First-principles data

crystal & space group & system & theory & result & lab value \\
\hline
CaMg$_{4}$Ge$_{3}$ & No. 123 & element: Ca & a learned potential, harmonic, on a structure that the potential relaxed and DFT didn't & MLIP-predicted lowest ω$_{opt}$(Γ) (< 0 if imaginary) 42 1/cm; MLIP highest zone-center phonon frequency without the non-analytical correction 306 1/cm; lowest vibrational wavenumber among modes that double the unit cell (machine-learned force field, negative when imaginary) 20 1/cm; MLIP minimum phonon frequency ω$_{min}$ (negative if imaginary, otherwise 0) 0 1/cm; phonon ω$_{max}$ (MLIP) 322 1/cm; first moment of the normalised phonon DOS from a machine-learned potential 180 1/cm & - \\
LaZnSbO & No. 129 & element: Sb & a learned potential, harmonic, on a structure that the potential relaxed and DFT didn't & MLIP-predicted lowest ω$_{opt}$(Γ) (< 0 if imaginary) 63 1/cm; MLIP highest zone-center phonon frequency without the non-analytical correction 409 1/cm; lowest vibrational wavenumber among modes that double the unit cell (machine-learned force field, negative when imaginary) 27 1/cm; MLIP minimum phonon frequency ω$_{min}$ (negative if imaginary, otherwise 0) 0 1/cm; phonon ω$_{max}$ (MLIP) 497 1/cm; first moment of the normalised phonon DOS from a machine-learned potential 183 1/cm & - \\
LiSr$_{3}$SbO$_{6}$ & No. 167 & element: Sb & a learned potential, harmonic, on a structure that the potential relaxed and DFT didn't & MLIP-predicted lowest ω$_{opt}$(Γ) (< 0 if imaginary) 112 1/cm; MLIP highest zone-center phonon frequency without the non-analytical correction 689 1/cm; lowest vibrational wavenumber among modes that double the unit cell (machine-learned force field, negative when imaginary) 62 1/cm; MLIP minimum phonon frequency ω$_{min}$ (negative if imaginary, otherwise 0) 0 1/cm; phonon ω$_{max}$ (MLIP) 706 1/cm; first moment of the normalised phonon DOS from a machine-learned potential 305 1/cm & - \\
Ba2AgAuPb6 & Amm2 & element: Ba & a learned potential, harmonic, on a structure that the potential relaxed and DFT didn't & MLIP-predicted lowest ω$_{opt}$(Γ) (< 0 if imaginary) 21 1/cm; MLIP highest zone-center phonon frequency without the non-analytical correction 143 1/cm; lowest vibrational wavenumber among modes that double the unit cell (machine-learned force field, negative when imaginary) 18 1/cm; MLIP minimum phonon frequency ω$_{min}$ (negative if imaginary, otherwise 0) 0 1/cm; phonon ω$_{max}$ (MLIP) 144 1/cm; first moment of the normalised phonon DOS from a machine-learned potential 71 1/cm & - \\
RbNaSiO$_{3}$ & No. 4 & - & a learned potential, harmonic, on a structure that the potential relaxed and DFT didn't & MLIP-predicted lowest ω$_{opt}$(Γ) (< 0 if imaginary) 63 1/cm; MLIP highest zone-center phonon frequency without the non-analytical correction 1038 1/cm; lowest vibrational wavenumber among modes that double the unit cell (machine-learned force field, negative when imaginary) -26 1/cm; MLIP minimum phonon frequency ω$_{min}$ (negative if imaginary, otherwise 0) -26 1/cm; phonon ω$_{max}$ (MLIP) 1111 1/cm & - \\
NaSb5S8 & P-1 & - & a learned potential, harmonic, on a structure that the potential relaxed and DFT didn't & MLIP-predicted lowest ω$_{opt}$(Γ) (< 0 if imaginary) 35 1/cm; MLIP highest zone-center phonon frequency without the non-analytical correction 342 1/cm; lowest vibrational wavenumber among modes that double the unit cell (machine-learned force field, negative when imaginary) -3 1/cm; phonon ω$_{max}$ (MLIP) 367 1/cm & - \\
CaCu4Sn2 & I4/mcm & element: Ca & a learned potential, harmonic, on a structure that the potential relaxed and DFT didn't & MLIP-predicted lowest ω$_{opt}$(Γ) (< 0 if imaginary) 68 1/cm; MLIP highest zone-center phonon frequency without the non-analytical correction 227 1/cm; lowest vibrational wavenumber among modes that double the unit cell (machine-learned force field, negative when imaginary) 41 1/cm; MLIP minimum phonon frequency ω$_{min}$ (negative if imaginary, otherwise 0) 0 1/cm; phonon ω$_{max}$ (MLIP) 237 1/cm; first moment of the normalised phonon DOS from a machine-learned potential 137 1/cm & - \\
LiH3SO5 & R3 & - & a learned potential, harmonic, on a structure that the potential relaxed and DFT didn't & MLIP-predicted lowest ω$_{opt}$(Γ) (< 0 if imaginary) 52 1/cm; MLIP highest zone-center phonon frequency without the non-analytical correction 3021 1/cm; lowest vibrational wavenumber among modes that double the unit cell (machine-learned force field, negative when imaginary) 28 1/cm; MLIP minimum phonon frequency ω$_{min}$ (negative if imaginary, otherwise 0) 0 1/cm; phonon ω$_{max}$ (MLIP) 3041 1/cm; first moment of the normalised phonon DOS from a machine-learned potential 859 1/cm & - \\
Ga4SnTeSe3 & Pnma & - & a learned potential, harmonic, on a structure that the potential relaxed and DFT didn't & MLIP-predicted lowest ω$_{opt}$(Γ) (< 0 if imaginary) 43 1/cm; MLIP highest zone-center phonon frequency without the non-analytical correction 270 1/cm; lowest vibrational wavenumber among modes that double the unit cell (machine-learned force field, negative when imaginary) 26 1/cm; MLIP minimum phonon frequency ω$_{min}$ (negative if imaginary, otherwise 0) 0 1/cm; phonon ω$_{max}$ (MLIP) 271 1/cm; first moment of the normalised phonon DOS from a machine-learned potential 152 1/cm & - \\
CaLaN$_{2}$H & No. 160 & - & a learned potential, harmonic, on a structure that the potential relaxed and DFT didn't & MLIP-predicted lowest ω$_{opt}$(Γ) (< 0 if imaginary) 129 1/cm; MLIP highest zone-center phonon frequency without the non-analytical correction 3275 1/cm; lowest vibrational wavenumber among modes that double the unit cell (machine-learned force field, negative when imaginary) 66 1/cm; MLIP minimum phonon frequency ω$_{min}$ (negative if imaginary, otherwise 0) 0 1/cm; phonon ω$_{max}$ (MLIP) 3276 1/cm; first moment of the normalised phonon DOS from a machine-learned potential 529 1/cm & - \\
VTc2Sb & Fm-3m & element: Sb & PET-OMat, harmonic (on a structure that the potential relaxed and DFT didn't) & MLIP-predicted lowest ω$_{opt}$(Γ) (< 0 if imaginary) 108 1/cm; MLIP highest zone-center phonon frequency without the non-analytical correction 222 1/cm; lowest vibrational wavenumber among modes that double the unit cell (machine-learned force field, negative when imaginary) 98 1/cm; MLIP minimum phonon frequency ω$_{min}$ (negative if imaginary, otherwise 0) 0 1/cm; phonon ω$_{max}$ (MLIP) 253 1/cm; first moment of the normalised phonon DOS from a machine-learned potential 160 1/cm & - \\
SnIr$_{2}$Se$_{3}$ & No. 6 & element: Sn & a learned potential, harmonic, on a structure that the potential relaxed and DFT didn't & MLIP-predicted lowest ω$_{opt}$(Γ) (< 0 if imaginary) 93 1/cm; MLIP highest zone-center phonon frequency without the non-analytical correction 276 1/cm; lowest vibrational wavenumber among modes that double the unit cell (machine-learned force field, negative when imaginary) 57 1/cm; MLIP minimum phonon frequency ω$_{min}$ (negative if imaginary, otherwise 0) 0 1/cm; phonon ω$_{max}$ (MLIP) 276 1/cm; first moment of the normalised phonon DOS from a machine-learned potential 173 1/cm & - \\
LaMgOsH$_{6}$ & No. 216 & element: H & PET-MAD, harmonic (on a structure that the potential relaxed and DFT didn't) & MLIP-predicted lowest ω$_{opt}$(Γ) (< 0 if imaginary) 121 1/cm; MLIP highest zone-center phonon frequency without the non-analytical correction 1955 1/cm; lowest vibrational wavenumber among modes that double the unit cell (machine-learned force field, negative when imaginary) 49 1/cm; MLIP minimum phonon frequency ω$_{min}$ (negative if imaginary, otherwise 0) 0 1/cm; phonon ω$_{max}$ (MLIP) 1955 1/cm; first moment of the normalised phonon DOS from a machine-learned potential 754 1/cm & - \\
V$_{2}$O$_{5}$ & No. 129 & - & a learned potential, harmonic, on a structure that the potential relaxed and DFT didn't & MLIP-predicted lowest ω$_{opt}$(Γ) (< 0 if imaginary) -74 1/cm; MLIP highest zone-center phonon frequency without the non-analytical correction 1018 1/cm; lowest vibrational wavenumber among modes that double the unit cell (machine-learned force field, negative when imaginary) -153 1/cm; MLIP minimum phonon frequency ω$_{min}$ (negative if imaginary, otherwise 0) -153 1/cm; phonon ω$_{max}$ (MLIP) 1052 1/cm & V2O5 (layered V2O5 (PDF 41-1426), Pmmn): highest zone-centre phonon 996 cm⁻¹ (powder, operando Raman spectroscopy) \\
Sc$_{2}$Se$_{3}$ & No. 148 & - & a learned potential, harmonic, on a structure that the potential relaxed and DFT didn't & MLIP-predicted lowest ω$_{opt}$(Γ) (< 0 if imaginary) 51 1/cm; MLIP highest zone-center phonon frequency without the non-analytical correction 353 1/cm; lowest vibrational wavenumber among modes that double the unit cell (machine-learned force field, negative when imaginary) 34 1/cm; MLIP minimum phonon frequency ω$_{min}$ (negative if imaginary, otherwise 0) 0 1/cm; phonon ω$_{max}$ (MLIP) 353 1/cm; first moment of the normalised phonon DOS from a machine-learned potential 171 1/cm & - \\
Cs2KOI & Cmcm & - & a learned potential, harmonic, on a structure that the potential relaxed and DFT didn't & MLIP-predicted lowest ω$_{opt}$(Γ) (< 0 if imaginary) 24 1/cm; MLIP highest zone-center phonon frequency without the non-analytical correction 355 1/cm; lowest vibrational wavenumber among modes that double the unit cell (machine-learned force field, negative when imaginary) -15 1/cm; MLIP minimum phonon frequency ω$_{min}$ (negative if imaginary, otherwise 0) -15 1/cm; phonon ω$_{max}$ (MLIP) 355 1/cm & - \\